Calculated properties

| compound | space group | system | method | remark | result | experimental value |
|---|---|---|---|---|---|---|
| Y2Mo3O12 | Pba2 | interstitial O | r²SCAN with HSE06 band edges | - | zero-phonon transition energy for hole capture by the q = -2 defect 2.86 eV | - |
| CsNbO(P2O7) | P21/c | - | HSE06 | - | computed min. direct gap 5.19 eV; computed band-gap energy (incl. SOC) 5.19 eV | - |
| Ni3Ti-type TiPt3 | - | (0001) surface, slab thickness = 4.5 Å | optB88-vdW | - | WF 5.70 eV | TiPt3 (Pm-3m): work function = 5.02 eV (single crystal, (111) face, ultraviolet photoelectron spectroscopy) |
| ordered Ta5Te0.5Se1.5 | P4mm | - | r²SCAN+rVV10 | - | interband contribution to ε2 at 3 eV 13; interband contribution to ε2 at 5 eV 13 | - |
| Hf2NiAl3 | R-3m | (01-15) surface, no spin | r²SCAN | - | WF 4.00 eV | - |
| HfCuGe2 | P4/nmm | (100) surface, 7.5 Å film | HSE06 | doubtful: it includes the strain energy of another functional's geometry | specific surface energy 1.85 J m⁻² | - |
| NaLaP2O7 | Pnma | - | r²SCAN | - | pressure coefficient of the band gap dE_g/dP 86.2 meV/GPa; computed volume deformation potential of the band gap aV -5.74 eV; computed derivative of the smallest direct gap with respect to ln V -5.74 eV; bulk modulus (K) 66.6 GPa | - |
| Sc-Rh-Zn compound Sc2Rh2Zn15 | R-3m | - | r²SCAN | - | σ_abs/V for a small spherical nanoparticle in water at λ = 400–700 nm 17 μm²/μm³; σ_abs/V for a small spherical nanoparticle in water at λ = 700–1350 nm 3.6 μm²/μm³ | - |
| CaP2 (calcium phosphide) | P21/c | hole carriers | r²SCAN+SOC | The undoped crystal's own electrons and holes change the coefficient by 10 μV/K or more up to 10¹⁸ per cm³ at 900 K, and the second set's often at heavier doping and lower temperature too. Those values hang on the gap, and on giving electrons and holes the same relaxation time. r2SCAN usually makes a gap too narrow. HSE06 gives these bands a gap of 1.52 eV | thermoelectric power (TEP) at 600 K with doping of 1e+18 per cubic centimetre 569 μV/K; thermoelectric power (TEP) at 600 K with doping of 1e+19 per cubic centimetre 372 μV/K; thermoelectric power (TEP) at 600 K with doping of 1e+20 per cubic centimetre 186 μV/K; thermoelectric power (TEP) at 600 K with doping of 1e+21 per cubic centimetre 68 μV/K | - |
| C12H36Br8N6O2Pd3 | P-1 | - | r²SCAN+SOC | - | magnitude of the valence-band spin splitting 0.00 meV; valence-band spin-splitting constant 0.00 eV Å; SOC-induced conduction-band spin splitting 0.00 meV; k-linear conduction-band spin-splitting coefficient 0.00 eV Å | - |
| Na2UO4 (sodium uranium oxide) | Cmmm | - | revPBE0 | - | computed smallest valence-to-conduction band gap at the same k-point 4.871 eV | - |
| Sr2YPaP4 (strontium yttrium protactinium phosphide) | P2/m | - | r²SCAN+rVV10 | - | dNN(Pa–P) 2.75 angstrom; dNN(Y–P) 2.85 angstrom; dNN(Sr–P) 3.04 angstrom | - |
| Mg-Ir-Ga compound Mg2IrGa | P63/mmc | - | r²SCAN | - | N(EF) including spin-orbit coupling 0.44 per eV per atom | - |
| GaGeBr5 | Cc | - | r²SCAN+rVV10 | - | magnitude of e²qQ/h at the Ge site 89.4 MHz; frequency of the uppermost Ge NQR line 14.9 MHz | - |
| RbAgO | I4/mmm | - | r²SCAN | - | ratio of bulk modulus to shear modulus 2.51; longitudinal sound velocity 3.06 km s⁻¹; transverse elastic wave velocity vt 1.56 km s⁻¹; average acoustic velocity 1.75 km s⁻¹; Debye temperature 180 K; minimum lattice contribution to the thermal conductivity 0.41 W/m·K | - |
| K2Ni2CoO6 (potassium nickel cobalt oxide) | C2/m | - | r²SCAN+U | - | net magnetization 0.00 μB/atom | - |